DFT results

With r2SCAN+rVV10, we obtain for orthorhombic Nb2B3(010)/monoclinic La2SiO5(010), lattice match 2 (remark: this method failed a lab check: work of separation) a work of interfacial separation of 1.33 J m⁻². In the lab, La2Si2O7 (P21/c) shows a density of 4.85 g/cm³ (monoclinic). With r²SCAN, we obtain for G-type La2Si2O7 an energy above the convex hull of 5 meV atom⁻¹, an E_coh of 6.86 eV atom⁻¹ and a crystallographic density D_x of 4.69 g cm⁻³. Calculations on Ti3NbB4 (Pm, no. 6) with r²SCAN yield an average partial charge on titanium by Bader partitioning of 1.37 e, an average partial charge on niobium by Bader partitioning of 0.96 e and an average partial charge on boron by Bader partitioning of -1.27 e. Calculations on Sr2BiCuO6 (C2/m, no. 12) with r²SCAN yield an energy above the convex hull of 60 meV atom⁻¹, an E_coh of 4.48 eV atom⁻¹, a crystallographic density D_x of 6.37 g cm⁻³ and a formation enthalpy with spin-orbit coupling of -1.751 eV atom⁻¹. In the lab, C5H3ClN2O2 (P1) at ambient pressure shows a volume of 11.50 Å³/atom (100 K, diffraction). With LDA, we obtain for C5H3ClN2O2 (P1, no. 1) (at 6 GPa) an average volume per atom of 8.6 A^3/atom. With r²SCAN, we obtain for Zr2NiN (Cmcm, no. 63) an EFG V_zz (Ni) of -8.93 ×10²¹ V/m², an EFG asymmetry (Ni) of 0.68, an unsigned quadrupole coupling constant (QCC) of Ni of 35.0 MHz, a highest Ni NQR frequency of 18.8 MHz, an EFG V_zz (N) of -2.21 ×10²¹ V/m² and an EFG asymmetry (N) of 0.11. With HSE06+BSE, we obtain for Pb2ScBiO6 (Fm-3m, no. 225) (on the lattice of Ba2ScBiO6) a BSE refractive index at 589 nm of 2.603. Calculations on MnGeTeO6 (P312, no. 149) with r2SCAN+U yield a magnitude of the Mn spin magnetic moment with spin-orbit coupling of 4.35 Bohr magnetons. Calculations on the (11-20) surface of Sr2Zn2Sb2O (P63/mmc) (ending in Sr2Zn2Sb2O over Sr2Zn2Sb2O) with r²SCAN yield a surface formation energy of 0.68 J m⁻². With r²SCAN, we obtain for Ca2AuGe (P4/mmm, no. 123) a reflectance at 450 nm of 46 %, a reflectance at 550 nm of 59 %, a reflectance at 633 nm of 72 % and a reflectance at 650 nm of 74 %. Calculations on InTe (P6_3/mmc, no. 194) with r2SCAN and r2SCAN+rVV10 yield a highest polar LO phonon frequency of 167 cm⁻¹. Calculations on Mg2CdSe3 (Cc) with r2SCAN+rVV10 yield an average Bader volume per Mg atom of 6.8 Å³, an average Bader volume per Cd atom of 22.0 Å³ and an average Bader volume per Se atom of 41.7 Å³. With r²SCAN, we obtain for LaRh3Ge2 (P6/mmm) a 4s orbital population per Ge atom (occupied states) of 1.3, an occupied Ge 4s band centre relative to E_F of -9.66 eV, a 4p orbital population per Ge atom (occupied states) of 2.7 and an occupied Ge 4p band centre relative to E_F of -3.97 eV. Calculations on MgO2 (Cmcm, no. 63) with HSE06+BSE yield a binding energy E_b of the lowest-energy direct exciton of 3.251 eV. Calculations on Nb2Ir2GaSb (I-42d, no. 122) with r²SCAN yield a K_0 of 191 GPa. Calculations on Ba5OS4 (I4, no. 79) with r2SCAN and r2SCAN+rVV10 yield a largest linear electro-optic coefficient of 3.78 pm/V, a maximum electro-optic figure of merit n³r of 34.6 pm/V and a maximum electro-optic figure of merit n³r/ε (ε along the field) of 1.62 pm/V. Calculations on Sc2Ru3Ga2 (C2/m) with r²SCAN yield a C_abs/V of a small sphere in water (400–700 nm) of 13 μm²/μm³ and a C_abs/V of a small sphere in water (700–1350 nm) of 3.7 μm²/μm³. With r²SCAN, we obtain for BaAg2SiTe3S (Cm, no. 8) a powder SHG coefficient of 25.3 pm/V, a maximum SHG coefficient d for parallel pump and harmonic polarizations of 57.0 pm/V and a Miller δ of 0.090 pm/V. Calculations on BiOTeSe2 (P4/nmm) with r²SCAN yield an ε″ (interband, 0.5 eV) of 29, an ε″ (interband, 0.75 eV) of 5.9, an ε″ (interband, 1 eV) of 2.3, an ε″ (interband, 1.25 eV) of 2.4, an ε″ (interband, 1.5 eV) of 6.4 and an ε″ (interband, 2 eV) of 7.1. Calculations on SrMg5Bi4 (P-3m1, no. 164) with HSE06 yield a computed energy gap of 0.56 eV. With r2SCAN+rVV10, we obtain for InGeF5 (C2/m, no. 12) an elastic tensor component C44 of 9.7 GPa, an elastic tensor component C55 of 50.8 GPa, an elastic tensor component C66 of 10.7 GPa, an elastic tensor component C15 of 3.6 GPa, an elastic tensor component C25 of -15.4 GPa and an elastic tensor component C35 of -1.6 GPa. Calculations on Cd4TeSeS2 (I-4) with r2SCAN+rVV10 yield a magnetic moment of 0.00 μB per atom. With r²SCAN, we obtain for DyNi2B2C (I4/mmm, no. 139) an unscreened Drude plasma energy of 4.74 eV, a minimum unscreened plasma energy over polarizations of 4.33 eV, a lowest plasmon energy of 16.22 eV, a solar absorptivity of the opaque material of 45 %, a daylight transmittance of a 10 nm film of 25 % and an energy width ΔE of the hyperbolic window of 0.00 eV. Calculations on Na2CrTi2Se6 (P-1) with r²SCAN yield an average on-site harmonic force constant for sodium of 31 N/m, an average on-site harmonic force constant for chromium of 149 N/m, an average on-site harmonic force constant for titanium of 115 N/m and an average on-site harmonic force constant for selenium of 110 N/m. With r2SCAN+rVV10, we obtain for SrIrFeB2 (I-4m2, no. 119) a heat of formation of -0.35 eV atom⁻¹. With r2SCAN+rVV10 and r2SCAN, we obtain for Cd3ZnSe4 (P-43m, no. 215) an α_e of 0.371, a polaron binding energy for electrons of 9.8 meV, a conduction-band polaron mass of 0.11 m0, a Fröhlich coupling constant α for holes of 1.00, a hole polaron stabilization energy of 27 meV and a polaron-renormalized hole effective mass of 1.0 m0. With r2SCAN+rVV10, we obtain for Sr2HfSe4 (Pbam) an elastic tensor component C11 of 86.1 GPa, an elastic tensor component C12 of 40.2 GPa, an elastic tensor component C13 of 31.0 GPa, an elastic tensor component C22 of 66.6 GPa, an elastic tensor component C23 of 35.5 GPa and an elastic tensor component C33 of 94.5 GPa. Calculations on Ni solute in Cu at 500 K with r²SCAN yield a free energy change per solute atom on segregation from the bulk to grain boundaries of -0.033 eV, a minimum segregation energy of -0.027 eV and a solute relaxation volume of -1.34 Å³. Calculations on As vacancy in In3AsP2 (Cc) with r2SCAN+rVV10 with HSE06 band edges (remark: further charges may be stable) yield an emission linewidth at 300 K for hole capture by the -1 charge state of 0.27 eV. With r2SCAN+U, we obtain for SrMoAsO6 (P312) a density of states effective mass for electrons of 10 m0, an effective density of states at the conduction band edge at 300 K of 8.2e+20 cm^-3, a ΔE to next CB (same spin) of 0.11 eV, an effective mass of a hole (m*_h) of 3.6 m0, a hole DOS mass m_dh of 3.7 m0 and a valence band effective density of states N_v at 300 K of 1.8e+20 cm^-3. Calculations on Mg9In4 (I4/m, no. 87) with r²SCAN yield a ħω_p of 6.55 eV, a square root of the mean-square Fermi velocity of 10.1 ×10⁵ m/s, an interconnect figure of merit ρλ of 12.1 ×10⁻¹⁶ Ω m², a lowest free-carrier plasma energy of 6.35 eV, a maximum plasma frequency of 6.91 eV and a ρλ product along the best axis of 10.9 ×10⁻¹⁶ Ω m². With r2SCAN + SOC, we obtain for C10H14CdN8O2 (P-1) an energy separation of the spin-split valence bands of 0.00 meV, a k-linear spin-splitting coefficient of the valence band of 0.00 eV Å, a conduction-band spin splitting Δ_c of 0.00 meV and a CB spin-splitting coefficient α of 0.00 eV Å.